At the HSE06 hybrid DFT level, 2H-CuAlO2 (P63/mmc) (+2.4% uniaxial strain along [11-20]) shows a lattice constant c of 11.28 Å, a density of 5.014 g/cm³, a mean distance to the nearest neighbour of 1.873 Å, a shortest distance from Cu to its first shell of neighbours of 1.865 Å, a longest distance from Cu to its first shell of neighbours of 1.865 Å and a mean transverse strain of -0.389 %. When unstrained CuAlO2 (P63/mmc) is measured, a = 2.863, c = 11.314 Å. When unstrained CuAlO2 (rhombohedral, R-3m) is measured, the density is 5.104 g/cm³ (X-ray).
At the r2SCAN meta-GGA level, La4Ag2PbGa (R-3m) (+2.4% uniaxial strain along [11-20]) shows a lattice constant c of 26.60 Å, a density of 7.516 g/cm³, a mean distance to the nearest neighbour of 3.241 Å, a shortest distance from Ag to its first shell of neighbours of 3.238 Å, a longest distance from Ag to its first shell of neighbours of 3.913 Å and a mean transverse strain of -0.908 %.
At the HSE06 hybrid DFT level, Ca3N2 (P-3m1, trigonal) ((10-10) biaxial strain, ε = -2.4%) shows a lattice constant c of 6.472 Å, a density of 2.894 g/cm³, a mean distance to the nearest neighbour of 2.397 Å, a shortest distance from Ca to its first shell of neighbours of 2.333 Å, a longest distance from Ca to its first shell of neighbours of 2.918 Å and a strain normal to the (10-10) plane of 3.752 %. When unstrained Ca3N2 (γ) is measured, the density is 2.63 g/cm³ (X-ray).
At the r2SCAN meta-GGA level, Ga4CO4 (I-4, tetragonal) (+1% [110] uniaxial strain) shows a lattice constant c of 4.621 Å, a density of 5.053 g/cm³, a mean distance to the nearest neighbour of 1.885 Å, a shortest distance from O to its first shell of neighbours of 1.878 Å, a longest distance from O to its first shell of neighbours of 1.922 Å and a mean transverse strain of -0.300 %.